Reported measurements

## NdMo6S8 (rhombohedral, R-3, 45 atoms per cell, hexagonal axes)
Measured results
cell volume: 819 Å³

## GeTe (β, rock-salt, Fm-3m, 8 atoms per cell, high-temperature phase, stable above 630-700 K)
Measured results
cell volume: 217.1 Å³

## Tl3AsS4 (Pnma, Z = 4, diffraction)
Measured results
cell volume: 876.5 Å³

## Cu3SbS4 (famatinite, I-42m, Z = 2)
Measured results
cell volume: 311.4 Å³

## Cu12As4S13 (tennantite, I-43m, 58 atoms per cell, natural mineral with minor Sb, X-ray powder diffraction)
Measured results
cell volume: 1065 Å³

## Zr3N4 (I-43d, Z = 4, diffraction)
Measured results
cell volume: 306.2 Å³

## H7C2SNO2 (P21/c, 52 atoms per cell, 150 K, diffraction)
Measured results
cell volume: 492.6 Å³

## NbC (Fm-3m, Z = 4, diffraction)
Measured results
cell volume: 89.26 Å³

## Al2Pt (cF12, Fm-3m, 12 atoms per cell)
Measured results
cell volume: 207.5 Å³

## Zr3Al2 (tetragonal, P42/mnm, Z = 4)
Measured results
cell volume: 407.6 Å³

## Ca4FeN4 (orthorhombic Ibca, Ibca, Z = 8, single crystal, single-crystal X-ray diffraction)
Measured results
cell volume: 1077 Å³

## V3Sb2 (R-3m, hexagonal axes, Z = 6, 295 K, powder XRD)
Measured results
cell volume: 541.8 Å³

## K6(Sb12O18)(SbS3)2 (cetineite, P63, 44 atoms per cell, single crystal, formula omits disordered guest ions and water in channels, X-ray diffraction)
Measured results
cell volume: 1000 Å³

## TiIr3 (AuCu3 type, Pm-3m, 4 atoms per cell)
Measured results
cell volume: 56.84 Å³

## LiSbF6 (R-3, hexagonal axes, 24 atoms per cell, single crystal, single-crystal XRD)
Measured results
cell volume: 316 Å³

## H9C5SN3 (P-1, 36 atoms per cell, 298 K, diffraction)
Measured results
cell volume: 382.2 Å³